First-principles data

CaAl2Si2-type BaCd2As2 (P-3m1)
functional: HSE06@PBE
computed E_gap: 0.93 eV
expt.: band gap 0.4 eV (CaAl2Si2-type trigonal, ceramic, four-probe electrical resistivity versus temperature)

antiperovskite Ti3InN
functional: vdW-DF2
computed E_gap: 0.00 eV

CsHgTaTe4 (I-4)
functional: HSE06 hybrid DFT
computed E_gap: 2.04 eV

Ti4CN3 (P4/mmm)
functional: WC
computed E_gap: 0.00 eV

RbScSiO4 (P6_3, No. 173)
functional: DD-r2SCANH with spin-orbit coupling
computed E_gap: 8.00 eV

KSnAs (P63mc)
functional: PBE0@PBE
remark: doubtful: the step to a band edge, which was taken from another method's bands, may not hold here
computed E_gap: 1.38 eV
expt.: optical gap 0.65 eV (from a Tauc plot for an indirect gap, at an unstated temperature, by diffuse reflectance)

tetragonal GeO2, biaxially strained by +1.5% in the (100) plane
functional: PBE0@PBE
computed E_gap: 3.88 eV
expt.: unstrained GeO2 (rutile, P42/mnm): band gap 4.68 eV

KYTiO4 (Pnma, No. 62)
functional: DD-r2SCANH with spin-orbit coupling
computed E_gap: 7.22 eV

LiZnSiPN4 (Pc, No. 7)
functional: HSE06 hybrid DFT
computed E_gap: 5.48 eV

α-cristobalite SiO2 (P4_12_12, No. 92)
functional: HSE06 hybrid DFT
computed E_gap: 7.63 eV
expt.: SiO2 (phase not stated): band gap 9.0 eV (indirect)

SrS (Pm-3m)
functional: HSE06 hybrid DFT
computed E_gap: 2.72 eV
expt.: SrS (Fm-3m): band gap 4.1 eV (298 K)

Ca2ZrO4 (Pbam)
functional: HSE06 hybrid DFT
computed E_gap: 5.47 eV